Ca5Pd6Ge6 (#229) | DFT-r2SCAN | average volume per atom: 19.9 Å3/atom [experiment: volume 19.88 Å³/atom (293 K, diffraction)]
RbFe2Se3 (#63) | DFT-r2SCAN | compression modulus: 18 GPa